crystal, symmetry, case, expt., method, result
Zr2Al4C5, R-3m, -, -, DFT (r2SCAN), elastic constant (C11) 388 GPa; elastic constant (C12) 124 GPa; elastic constant (C13) 80.6 GPa; elastic constant (C33) 395 GPa; elastic constant (C44) 132 GPa; elastic constant (C14) 7.1 GPa
Ta3Cr3C, "Fd-3m, #227", -, -, DFT (r2SCAN), permittivity at 633 nm (ε1) 5.1; permittivity at 633 nm (ε2) 36
Mg3YPd4, P4/mmm, -, -, DFT (PBEsol), lowest optical phonon at the zone centre (negative if imaginary) 51.79 cm⁻¹
AgAl3As2Se2, "P-4m2, #115", -, -, "a thermal average over PBEsol's bands (fitted to HSE06's, with spin-orbit coupling)", holes' conductivity mass on HSE06's bands 1.004 mₑ
Zr2Co3Ni3, Pmmm, -, -, BEEF-vdW, density of states within about 0.4 eV of the Fermi level 0.815 states/eV per atom; spin polarisation near the Fermi level -52.07 %; largest spin moment on one atom 0.891 μB
Ba2HfO4, "Pbam, #55", -, -, DFT (r2SCAN), electron effective mass 0.59 m_e
NaLi3SiO4, "I41/a, #88", "sodium antisite on the lithium site, Wyckoff site 16f, x = 0.03, y = 0.09, z = 0.56, optimal growth conditions for forming this defect", -, r2SCAN with HSE06 band edges, formation energy with Fermi level at valence band top (charge +1) -0.73 eV; formation energy with Fermi level at valence band top (charge 0) 0.37 eV
K2RbPS4, "I-42m, #121", -, -, PET-OMat-S (machine-learned potential), volume 32.2 Å³/atom
BiScTaO6, P42nm, -, -, DFT (r2SCAN), field gradient Vzz (Bi) 9.96 ×10²¹ V/m²; field gradient's asymmetry (Bi) 0.75; quadrupole coupling size (Bi) 102 MHz; highest NQR line (Bi) 16.2 MHz; field gradient Vzz (Sc) 2.62 ×10²¹ V/m²; field gradient's asymmetry (Sc) 0.19
Ge2AsTe4, C2/m, -, -, r2SCAN+rVV10, permittivity at 633 nm (ε1) 6.6; permittivity at 633 nm (ε2) 37
Cu2FeSc2O6, "P2/m, #10", -, -, r2SCAN+U, formation energy -2.36 eV/atom
SnPb5SeTe2S3, "Pm, #6", -, -, DFT (PBEsol), formation energy -0.42 eV/atom
TiTaV2O6, R3, -, -, DFT (r2SCAN), formation energy -2.81 eV/atom
ZrCl2, Fmm2, -, ZrCl2 (R3m): volume 21.33 Å³/atom (diffraction), rVV10, volume 22.1 Å³/atom
Ti3SiN, "Cmcm, #63", -, -, DFT (r2SCAN), width of hyperbolic range 0.00 eV; mean interband ε2 from 800 to 2500 nm 32
CaCu4As3, "P4/mmm, #123", -, -, DFT (r2SCAN), reflectance (450 nm) 43 %; reflectance (550 nm) 42 %; reflectance (633 nm) 37 %; reflectance (650 nm) 37 %